First-principles data

## SrMg2S3 (strontium magnesium sulfide) [P-3m1, no. 164], La(Sr)
r2SCAN with HSE06 band edges results
remark: further charges may be stable
unpaired electrons (charge +1): 0.00
unpaired electrons (charge 0): 1

## C8H11NO3S2 [P-1, no. 2]
r2SCAN+rVV10 results
elastic constant (C11): 27.1 GPa
elastic constant (C12): 4.6 GPa
elastic constant (C13): 4.4 GPa
elastic constant (C22): 17.5 GPa
elastic constant (C23): 9.1 GPa
elastic constant (C33): 23.2 GPa

## antiperovskite Co3CuN
PET-OMat-S (machine-learned potential) results
shear modulus (Hill average): 85.38 GPa
Young's modulus (Hill average): 221.6 GPa
elastic constant C11: 334.2 GPa
elastic constant C12: 107.0 GPa
elastic constant C44: 70.42 GPa
Poisson's ratio (Hill average): 0.298

## intermetallic LaMg3Al8 [P3m1, no. 156]
r2SCAN meta-GGA results
resistivity times mean free path along worst axis: 29.3 ×10⁻¹⁶ Ω m²

## InAl2Sb3 (indium aluminum antimonide) [Cc, no. 9], In 3d5/2 photoelectron line
HSE06 hybrid DFT results
binding energy from the valence band top: 441.37 eV

## La3YW4B16 (lanthanum yttrium tungsten boride) [Pm, no. 6]
r2SCAN meta-GGA results
net moment: 0.00 μB/atom

## RbBe2CrF8 (rubidium beryllium chromium fluoride) [R-3, no. 148]
r2SCAN+U results
distance to the next valence band of its spin: 0.07 eV
distance to the valence top of the other spin: 1.23 eV

## intermetallic CoGa2 [P4/mmm, no. 123]
r2SCAN meta-GGA results
volume: 14.6 Å³/atom

## C15H12F2O2 [P-1, no. 2]
r2SCAN+rVV10 results
bulk modulus: 13 GPa

## Sr2GaSi [Amm2]
r2SCAN meta-GGA results
elastic constant (C11): 94.0 GPa
elastic constant (C12): 20.1 GPa
elastic constant (C13): 18.6 GPa
elastic constant (C22): 76.5 GPa
elastic constant (C23): 22.9 GPa
elastic constant (C33): 65.5 GPa

## LaBiCu2O2S2 [P4mm, no. 99]
r2SCAN meta-GGA results
volume: 16.5 Å³/atom

## fluorite-type SnO2
PET-OMat-S (machine-learned potential) results
shear modulus (Hill average): 44.00 GPa
Young's modulus (Hill average): 121.8 GPa
elastic constant C11: 433.6 GPa
elastic constant C12: 45.90 GPa
elastic constant C44: 4.67 GPa
Poisson's ratio (Hill average): 0.384
lab value: SnO2 (P42/mnm): shear modulus = 101.8 GPa (single crystal, average of measured elastic constants), Young's modulus = 263 GPa (298 K), Poisson's ratio = 0.29 (298 K)

## LaYBiO2 [I4mm]
r2SCAN meta-GGA results
colour CIELAB (L*): 50
colour CIELAB (a*): 37
colour CIELAB (b*): 2
colour CIELAB (C*): 37

## AgHg2GaTe4 (silver mercury gallium telluride) [I-42m, no. 121]
r2SCAN+rVV10 results
volume: 32.4 Å³/atom

## Rb3Ca2SnCl9 [P-3m1]
r2SCAN+rVV10 results
electron density of states mass: 1.1 m_e
effective density of conduction states at 300 K: 2.8e+19 per cm³
distance to the next conduction band: 0.06 eV
hole mass: 6.6 m_e
hole density of states mass: 11 m_e
effective density of valence states at 300 K: 8.8e+20 per cm³

## Zn3(AsO4)2·4H2O [P-1]
HSE06 hybrid DFT results
theoretical band gap: 5.19 eV

## SrCaMgSbP [Cmc21]
r2SCAN+rVV10 shifted to the HSE06 gap results
theoretical onset above band gap: 0.18 eV
onset of direct absorption at 10 per μm: 2.70 eV
direct absorption at 589 nm: 3.2 per μm
efficiency of an ideal solar cell 0.5 μm thick by direct absorption: 23.9 %

## La3Ga3Al2SnO14 [P321, no. 150]
r2SCAN meta-GGA results
shear modulus: 50.4 GPa
Young's modulus: 135 GPa
Poisson ratio: 0.34
density: 5.62 g/cm³
hydrostatic bulk modulus: 138 GPa
universal anisotropy index: 0.28

## LaBiTe (lanthanum bismuth telluride) [Pnma, no. 62]
r2SCAN+rVV10 results
theoretical band gap: 0.36 eV

## CuGa2AsS2 [I-4m2, no. 119]
r2SCAN meta-GGA results
lowest optical phonon at the zone centre (negative if imaginary): 72.96 cm⁻¹

## NbV [Pm-3m]
r2SCAN meta-GGA results
interband ε2 (3 eV): 21
interband ε2 (5 eV): 15

## Zn6GeO8 [P-42m], temperature: 300
Boltzmann equation in r2SCAN results
mean lattice thermal conductivity in r2SCAN at 300 K: 17.3 W/(m K)
lattice thermal conductivity in its worst direction at 300 K by the Boltzmann equation in r2SCAN: 15.90 W/(m K)
ratio of the best direction's lattice thermal conductivity to the worst's at 300 K by the Boltzmann equation in r2SCAN: 1.13
mean width of the phonons, as a share of their frequency, at 300 K by the Boltzmann equation in r2SCAN: 1.00 %
share of the lattice thermal conductivity that is tunnelling between modes at 300 K by the Boltzmann equation in r2SCAN: 1.27 %

## ZnO [F-43m], -0.8% biaxial strain in the (110) plane
vdW-DF2 results
volume: 12.9 Å³/atom
lab value: unstrained ZnO (P63mc): volume = 11.80 Å³/atom (diffraction)

## InGaZnO4 (indium gallium zinc oxide) [P2/m, no. 10], Ga(Zn)–V(In) pair, modeled as an ordered alloy
HSE06 hybrid DFT results
remark: Ga_Zn–v_In can rearrange into a lower defect
net spin moment (charge -1): 1 μB
net spin moment (charge -2): 0 μB

## Sr2MgMoO6 [I4/m], (001) surface, ending in Sr2O2 over MgMoO4, from the bulk band edges
r2SCAN meta-GGA results
surface ionization energy: 4.74 eV

## Y5Ge4 (yttrium germanide) [Cmce, no. 64]
r2SCAN meta-GGA results
colour CIELAB (L*): 72
colour CIELAB (a*): -1
colour CIELAB (b*): 4
colour CIELAB (C*): 4

## Zn2GaV3O8 (zinc gallium vanadium oxide) [R-3, no. 148]
r2SCAN+U results
highest phonon frequency: 704 cm-1
highest longitudinal phonon frequency at gamma: 684 cm-1
mean phonon frequency: 377 cm-1
Debye temperature of the mean phonon frequency: 723 K
widest phonon gap: 0 cm-1
zero point energy: 70.1 meV/atom

## intermetallic Sr2NiPt [R3m, no. 160]
r2SCAN+rVV10 results
states at the Fermi level: 0.37 per eV per atom

## intermetallic Ir2CoNiAl4 [P4/mmm, no. 123]
HSE06 hybrid DFT results
density of states within about 0.2 eV of the Fermi level: 0.228 states/eV per atom

## Hf2N [P-3m1]
optB88-vdW results
theoretical band gap: 0.00 eV

## CsNaTe (cesium sodium telluride) [P4/nmm, no. 129], (001) surface plane
r2SCAN+rVV10 results
surface ionization energy: 3.06 eV

## Sr2N2I [C2/c, no. 15]
HSE06 hybrid DFT results
theoretical least direct gap: 1.07 eV
theoretical band gap with spin-orbit coupling: 0.90 eV